Simulation summary

hexagonal ScAuAl (P63mc, #186) was studied in DFT-PBEsol, where its minimum optical phonon frequency ω_min at the Γ point (imaginary modes negative) equals 42.33 cm^-1. CsLaS6 (P4/nbm) was studied in DFT-r2SCAN, where its calculated bandgap equals 1.68 eV. cadmium(II) telluride (+1% (001) biaxial strain) was studied in DFT (LDA), where its harmonic average of the effective mass of holes over crystal directions equals 0.116 m0, its energy difference ΔE with respect to the unstrained lattice equals 0.565 meV/atom and its average in-plane stress (σxx + σyy)/2 (tensile > 0) equals 0.422 GPa. Experiment gives unstrained CdTe (F-43m) a hole mass of 0.72 mₑ (of the heavy hole). tetragonal LiThGe (I4/mmm, #139) was studied in DFT-r2SCAN, where its density equals 7.37 g/cm³, its cohesive energy equals 4.38 eV atom⁻¹ and its DOS(EF) equals 0.59 per eV per atom. D019 MoRh3 (P63/mmc) was studied in DFT-PBEsol, where its ab-plane electron-phonon resistivity at 300 K equals 17.68 μΩ cm, its phonon-induced electrical resistivity in the c direction at 300 K equals 17.35 μΩ cm, its λe-ph equals 0.417 and its electron mean free path at 300 K equals 6.902 nm. tetragonal BaPo2 (P42/mnm, #136) was studied in DFT-r2SCAN, where its calculated bandgap equals 0.22 eV. chalcopyrite Ga0.5Al0.5N was studied in PET-OMAD-S (machine-learned potential), where its bulk modulus equals 188 GPa. cubic ScMgZr2 (Fm-3m, #225) was studied in DFT-r2SCAN, where its mean atomic volume equals 22.7 Å³ per atom. Within MACE-MPA-0 (machine-learned potential), rhombohedral CoNiSi4 (R-3m, #166) (-0.75% axial strain in the [11-20] direction) is found to have a mean atomic volume of 13.1 Å³ per atom. Within r²SCAN+rVV10, for the best-conducting or the mean polarisation, AlB2-type BaGa2 (P6/mmm) (remark: above a zero of ε1 at 0.77 eV that is too damped to count) is found to have an energy of the lowest-lying plasmon mode for the most conducting or the mean polarization of 2.01 eV. Within DFT-r2SCAN, monoclinic LuAlF6 (P21/m, #11) is found to have a high-frequency dielectric constant of 2.29, a lowest Γ-point optical vibrational wavenumber of 83 cm^-1 and a wavenumber of the highest vibrational mode at the Brillouin zone center with TO–LO splitting of 775 cm^-1. Within DFT-r2SCAN, a (0 1 0)-oriented orthorhombic Hf2Ti3Ni2Os3 surface (Cmcm, #63) (spin polarization neglected) is found to have a surface energy of 1.82 J/m^2. SrYPb (I4/mmm) (no spin) was studied in DFT-r2SCAN, where its mean atomic volume equals 35.1 Å³ per atom. Within DFT-r2SCAN, SrEuNb2O6 (Fm-3m) is found to have a density of 6.59 g/cm³, a decomposition energy (negative if stable) of 18 meV/atom, a cohesive energy of 6.46 eV atom⁻¹ and a DOS(EF) of 0.26 per eV per atom. Within DFT-r2SCAN, hexagonal ThMnCo4 (P63mc, #186) is found to have a mean atomic volume of 14.7 Å³ per atom. Within DFT-r2SCAN, monoclinic LiZr2N3 (C2/m, #12) is found to have a density of 5.45 g/cm³ and a cohesive energy of 6.21 eV atom⁻¹. B2 YZn (Pm-3m) (+3% uniaxial strain along [001]) was studied in DFT-r2SCAN, where its density of states N(E) averaged over approximately EF ± 0.2 eV equals 0.903 states/eV per atom, its mean carrier speed at the Fermi energy equals 3.690 10⁵ m/s, its intraband plasma frequency ωp (isotropic average) equals 4.385 eV, its ab-plane unscreened plasma frequency equals 4.236 eV, its unscreened plasma frequency along c equals 4.669 eV and its directionally averaged resistivity–mean free path product equals 12.02 10⁻¹⁶ Ω m². Within rev-vdW-DF2, orthorhombic ordered ThSe0.5S1.5 (Pmn21, #31) is found to have a density of 7.73 g/cm³. monoclinic RbInAl2 (C2, #5) was studied in DFT-HSE06, where its calculated Eg (direct) equals 0.53 eV. Within DFT-PBEsol, MgZnO2 (R-3m) (-1.5% biaxial strain in the (11-20) plane) is found to have a minimum optical phonon frequency ω_min at the Γ point (imaginary modes negative) of 168.2 cm^-1 and a 300 K lattice thermal conductivity (LTC) transverse to the c axis of 13.44 W/m-K. hexagonal LiEuF3 (P63/m, #176) was studied in DFT-r2SCAN, where its maximum local moment m_max equals 6.79 Bohr magnetons, its magnetization equals 1.44 T and its energy gain of the FM state over the most stable alternative spin configuration equals 2 meV per magnetic atom. Within DFT-HSE06, orthorhombic Hg2AlPSe2 (Imm2, #44) is found to have a mean atomic volume of 25.8 Å³ per atom. trigonal Zr3Cd2B4 (P-3m1, #164) was studied in DFT-r2SCAN, where its mean atomic volume equals 14.2 Å³ per atom. orthorhombic NaMo2S4 (Pnnm, #58) was studied in DFT-r2SCAN, where its ΔHf equals -0.94 eV atom⁻¹.